First-principles data

Formula	Symmetry	Method	Remark	Result	lab value
CaMn2O6Y	Pmc21, #26	r2SCAN+U	-	energy above hull 0.0 meV/atom; states at Fermi level 0.15 per eV per atom; unenhanced Sommerfeld coefficient 3.5 mJ/(mol K²); density 5.14 g/cm³	-
C3H4CuN3S	P21/c, #14	r2SCAN+rVV10	-	vibrational entropy (50 K) 14 J/(mol K); vibrational entropy (100 K) 44 J/(mol K); vibrational entropy (200 K) 102 J/(mol K); vibrational entropy (298 K) 150 J/(mol K); vibrational entropy (600 K) 266 J/(mol K); vibrational entropy (1000 K) 380 J/(mol K)	-
Fe2MnPt	I-4m2, #119	PBEsol+DMFT	not the ground state	electronic heat capacity coefficient γ 52.00 mJ/(mol K²)	-
CaGaSn2	P4/mmm, #123	r²SCAN	-	energy above hull 114 meV/atom; cohesive energy 3.19 eV/atom; states at Fermi level 0.41 per eV per atom; unenhanced Sommerfeld coefficient 3.84 mJ/(mol K²); density 5.87 g/cm³; formation energy with spin-orbit coupling -0.332 eV/atom	-
In5IrRh4	P4/mmm, #123	r²SCAN	-	energy above hull 16 meV/atom; cohesive energy 4.53 eV/atom; states at Fermi level 0.30 per eV per atom; unenhanced Sommerfeld coefficient 7.2 mJ/(mol K²); density 11.85 g/cm³; formation energy with spin-orbit coupling -0.440 eV/atom	-
Ba2F18Zn7	P-1, #2	r²SCAN	-	isochoric heat capacity (50 K) 124 J/(mol K); isochoric heat capacity (100 K) 310 J/(mol K); isochoric heat capacity (200 K) 516 J/(mol K); isochoric heat capacity (298 K) 591 J/(mol K); isochoric heat capacity (600 K) 651 J/(mol K); isochoric heat capacity (1000 K) 664 J/(mol K)	-
B2FeRhRu4Sc2	P4/mbm, #127	r²SCAN	-	energy above hull 23 meV/atom; cohesive energy 6.14 eV/atom; states at Fermi level 0.67 per eV per atom; unenhanced Sommerfeld coefficient 15.7 mJ/(mol K²); density 8.66 g/cm³	-
Co6O25Sr12Zn2	C2/m, #12	a learned potential, quasi-harmonic to first order, at constant pressure, on a structure that the potential relaxed and DFT didn't	-	heat capacity at constant pressure at 300 K by a learned potential 954 J/(mol K)	-
IrMn	P4/mmm, #123	PBEsol+DMFT	-	electronic heat capacity coefficient γ 22.32 mJ/(mol K²)	-
C54-Si2Ti	-	PBEsol+DMFT	-	electronic heat capacity coefficient γ 2.889 mJ/(mol K²)	Sommerfeld coefficient = 3.36 mJ/(mol K²) (from 1.6 to 22 K, from the heat capacity, on a single crystal)
L12 TaRh3	Pm-3m	r²SCAN	-	heat capacity at constant pressure at 300 K 97.2 J/(mol K); specific heat at 300 K 0.199 J/(g K); electrons part of heat capacity 1.6 J/(mol K)	-
AlCoRhZn	F-43m, #216	PBEsol+DMFT	-	electronic heat capacity coefficient γ 5.064 mJ/(mol K²)	-
MnO7Si2Sr2	P-421m, #113	r2SCAN+U	-	isochoric heat capacity (50 K) 46 J/(mol K); isochoric heat capacity (100 K) 104 J/(mol K); isochoric heat capacity (200 K) 174 J/(mol K); isochoric heat capacity (298 K) 214 J/(mol K); isochoric heat capacity (600 K) 268 J/(mol K); isochoric heat capacity (1000 K) 287 J/(mol K)	-
As2NbZr	P-6m2, #187	PBEsol+DMFT	-	electronic heat capacity coefficient γ 6.588 mJ/(mol K²)	-
Ni2GeSi	Pmc21	r²SCAN	-	energy above hull 47 meV/atom; cohesive energy 4.81 eV/atom; states at Fermi level 0.27 per eV per atom; unenhanced Sommerfeld coefficient 2.52 mJ/(mol K²); density 7.19 g/cm³	-
amorphous Ga0.67In0.18Zn0.09Al0.06O1.45	-	r2SCAN+rVV10	a learned potential made the glass	vibrational entropy at 300 K 2.37 k_B per atom; zero-point energy 69.5 meV/atom	-
Ca2IrO4	I41/acd	r²SCAN	-	energy above hull 75 meV/atom; cohesive energy 5.45 eV/atom; states at Fermi level 0.31 per eV per atom; unenhanced Sommerfeld coefficient 5.18 mJ/(mol K²); density 6.33 g/cm³; formation energy with spin-orbit coupling -2.237 eV/atom	-
amorphous Zr0.7La0.16Si0.14O1.92	-	r2SCAN+rVV10	a learned potential made the glass	vibrational entropy at 300 K 2.31 k_B per atom; zero-point energy 70.4 meV/atom	-
Mn2PuSe6Tl3	C2/m, #12	r2SCAN+rVV10	-	energy above hull 19 meV/atom; cohesive energy 3.72 eV/atom; states at Fermi level 0.33 per eV per atom; unenhanced Sommerfeld coefficient 9.4 mJ/(mol K²); density 7.81 g/cm³; formation energy with spin-orbit coupling -0.865 eV/atom	-
Al3PdSi2Zr3	P-62m, #189	r²SCAN	-	energy above hull 76 meV/atom; cohesive energy 5.36 eV/atom; states at Fermi level 0.58 per eV per atom; unenhanced Sommerfeld coefficient 12.24 mJ/(mol K²); density 5.63 g/cm³	-
Ba6PPt2	C2/m, #12	r2SCAN+rVV10	-	energy above hull 35 meV/atom; cohesive energy 4.01 eV/atom; states at Fermi level 0.45 per eV per atom; unenhanced Sommerfeld coefficient 9.45 mJ/(mol K²); density 4.96 g/cm³; formation energy with spin-orbit coupling -0.736 eV/atom	-
Ru2Si2Zr	I4/mmm, #139	PBEsol+DMFT	-	electronic heat capacity coefficient γ 4.220 mJ/(mol K²)	-
CaZr2Ru2	I4/mmm	PBEsol+DMFT	-	electronic heat capacity coefficient γ 7.170 mJ/(mol K²)	-
GaRh6Sc5	Immm, #71	r²SCAN	-	energy above hull 19 meV/atom; cohesive energy 5.68 eV/atom; states at Fermi level 0.21 per eV per atom; unenhanced Sommerfeld coefficient 6.0 mJ/(mol K²); density 7.92 g/cm³	-
KClO4	Pnma	r²SCAN	-	vibrational entropy (50 K) 23.4 J/(mol K); vibrational entropy (100 K) 60.6 J/(mol K); vibrational entropy (200 K) 111.6 J/(mol K); vibrational entropy (298 K) 148.8 J/(mol K); vibrational entropy (600 K) 230.4 J/(mol K); vibrational entropy (1000 K) 300.0 J/(mol K)	standard entropy = 151 J/(mol K) (298.15 K, evaluated compilation)
NiAs-type BiNi	P63/mmc, #194	r²SCAN	-	isochoric heat capacity (50 K) 22.6 J/(mol K); isochoric heat capacity (100 K) 39.0 J/(mol K); isochoric heat capacity (200 K) 46.6 J/(mol K); isochoric heat capacity (298 K) 48.4 J/(mol K); isochoric heat capacity (600 K) 49.6 J/(mol K); isochoric heat capacity (1000 K) 49.8 J/(mol K)	-
Pd3CuZn	Cmcm	r²SCAN	-	energy above hull 5 meV/atom; cohesive energy 3.87 eV/atom; states at Fermi level 0.30 per eV per atom; unenhanced Sommerfeld coefficient 3.60 mJ/(mol K²); density 10.76 g/cm³	-
AlIn3Ir4Rh4Zn4	P-43m, #215	PBEsol+DMFT	doubtful: the k-mesh, or the interpolation on it, may be too coarse	electronic heat capacity coefficient γ 14.03 mJ/(mol K²)	-
Al12GaMg16	Cm, #8	r²SCAN	-	energy above hull 13 meV/atom; cohesive energy 2.55 eV/atom; states at Fermi level 0.35 per eV per atom; unenhanced Sommerfeld coefficient 23.5 mJ/(mol K²); density 2.29 g/cm³	-
Sc6Mg5Sb	Cmmm	r²SCAN	-	energy above hull 44 meV/atom; cohesive energy 3.15 eV/atom; states at Fermi level 0.77 per eV per atom; unenhanced Sommerfeld coefficient 21.7 mJ/(mol K²); density 3.11 g/cm³; formation energy with spin-orbit coupling -0.208 eV/atom	-
Ba3SeTe2	P-3m1, #164	r2SCAN+rVV10	-	isochoric heat capacity (50 K) 91.2 J/(mol K); isochoric heat capacity (100 K) 130.8 J/(mol K); isochoric heat capacity (200 K) 144.6 J/(mol K); isochoric heat capacity (298 K) 147.6 J/(mol K); isochoric heat capacity (600 K) 148.8 J/(mol K); isochoric heat capacity (1000 K) 149.4 J/(mol K)	-
Al2Co3	R-3m, #166	PBEsol+DMFT	-	electronic heat capacity coefficient γ 47.210 mJ/(mol K²)	-